Calculated properties

Calculations on conduction electrons in AlTlSiO4 (Pnma) with HSE06 + spin-orbit coupling yield a Seebeck coefficient at 300 K (doping 1e+18 per cm³) of -416 μV/K, a Seebeck coefficient at 300 K (doping 1e+19 per cm³) of -225 μV/K and a Seebeck coefficient at 300 K (doping 1e+20 per cm³) of -75 μV/K.
Calculations on HfPt2Si (Cmcm) with r²SCAN yield a shear modulus of 88.3 GPa, a Young's modulus of 234 GPa, a Poisson ratio of 0.33, a density of 15.6 g/cm³, a hydrostatic bulk modulus of 222 GPa and a universal anisotropy index of 0.28.
In the lab, CuSrSF (P4/nmm) shows a band gap of 3.1 eV. Calculations on CuSrSF (P4/nmm) with DD-RSH-CAM yield a calculated band gap of 4.0 eV.
Calculations on VGe2 (P6_222) with r2SCAN+D3(BJ)-ATM yield a formation energy of -0.2 eV per atom.